Calculated properties

Task: estimate the HSE06 + SOC result for electrons in HfSiO4 (I41/amd).
Answer: thermoelectric power (TEP) at 300 K with doping of 1e+18 per cubic centimetre -768 uV/K, thermoelectric power (TEP) at 300 K with doping of 1e+19 per cubic centimetre -569 uV/K, thermoelectric power (TEP) at 300 K with doping of 1e+20 per cubic centimetre -370 uV/K and thermoelectric power (TEP) at 300 K with doping of 1e+21 per cubic centimetre -170 uV/K

Task: estimate the DFT-r2SCAN result for LiCeSn (P63mc).
Answer: V/N 26.2 Å3/atom
Experimentally, LiCeSn (F-43m) has a volume of 26.97 Å³/atom (diffraction).

Q: What does r²SCAN+rVV10 give for rock-salt mercuric oxide?
A: The net magnetic moment μ is 0.00 μB/atom.

Task: estimate the r²SCAN+rVV10 result for a tetragonal AlInAs2(100) [zincblende (110)]/tetragonal CdSnP2(110) heterostructure (remark: not checked against measurements).
Answer: valence band offset Ev(AlInAs2) − Ev(CdSnP2) 0.16 eV and conduction band offset Ec(AlInAs2) − Ec(CdSnP2) 0.46 eV

Q: What does DFT-r2SCAN give for orthorhombic Y2RuIrGe2 (Pmc21, orthorhombic) (remark: metallic, and in good metals electrons carry most of the heat)?
A: The Pugh's ductility index (B/G) is 2.21, the longitudinal wave velocity is 4.91 km/s, the sound velocity vT (shear mode) is 2.61 km/s, the average acoustic velocity is 2.91 km/s, the Debye temperature (ΘD) is 327 K and the lower limit of lattice thermal conductivity is 0.80 W/(m·K).

Task: estimate the DFT-r2SCAN result for tetragonal MnCuGa2 (P4/mmm, tetragonal) (remark: metallic, and in good metals electrons carry most of the heat).
Answer: Pugh's ductility index (B/G) 1.90, longitudinal wave velocity 4.65 km/s, sound velocity vT (shear mode) 2.59 km/s, average acoustic velocity 2.88 km/s, Debye temperature (ΘD) 360 K and lower limit of lattice thermal conductivity 0.96 W/(m·K)

Task: estimate the r²SCAN+rVV10 with HSE06 band edges result for Al on Zr's site in Zr2SeS3 (C2/m) (site 4i at 0.25 0 0.12) (remark: further charges may be stable).
Answer: number of unpaired electrons per defect of charge 0 1 and number of unpaired electrons per defect of charge -1 0.00

Q: What does DFT-r2SCAN give for orthorhombic Be7GeN6 (C222, orthorhombic)?
A: The net magnetic moment μ is 0.00 μB/atom.

Q: What does r²SCAN+rVV10 give for Ag12PdAu3Te6Cl2 (R32)?
A: The net magnetic moment μ is 0.00 μB/atom.

Q: What does r²SCAN+rVV10 with HSE06 band edges give for HfSSe on InSe?
A: The conduction band offset Ec(HfSSe) − Ec(InSe) is -0.699 eV.

Q: What does DFT-r2SCAN give for Ag2Cr2TiSe6 (P-31m)?
A: The distance to the convex hull is 15 meV/atom, the E_coh is 3.72 eV per atom and the crystal density is 6.01 g/cm³.

Task: estimate the DFT-PBEsol result for hexagonal BaMgPH (P63mc, hexagonal) (biaxially strained by -1% in the (0001) plane).
Answer: static dielectric constant 12.9

Q: What does DFT-r2SCAN give for hexagonal beryllium sulfide (P63mc, hexagonal) (at a temperature of 600 K)?
A: The phonon frequency at which cumulative κ_lat reaches 50% of the total is 148 cm^-1 and the phonon frequency at which cumulative κ_lat reaches 90% of the total is 266 cm^-1.

Task: estimate the HSE06 + SOC result for Si0.125Ge0.875/Si0.875Ge0.125 on Si(001).
Answer: conduction band offset Ec(Si0.875Ge0.125) − Ec(Si0.125Ge0.875) -0.299 eV, valence band offset Ev(Si0.125Ge0.875) − Ev(Si0.875Ge0.125) 0.786 eV, theoretical bandgap of Si0.125Ge0.875 0.534 eV and theoretical bandgap of Si0.875Ge0.125 1.022 eV

Task: estimate the DFT-r2SCAN result for tetragonal La6InSn (P4/mmm, tetragonal).
Answer: mean Bader charge on lanthanum atoms 0.60 e, mean Bader charge on indium atoms -1.77 e and mean Bader charge on tin atoms -1.85 e

Task: estimate the r²SCAN+rVV10 result for a-Ge33.33Se66.67 (at.%) (remark: a learned potential made the glass).
Answer: high-frequency relative permittivity (ε∞) 6.14 and ε_static 8.70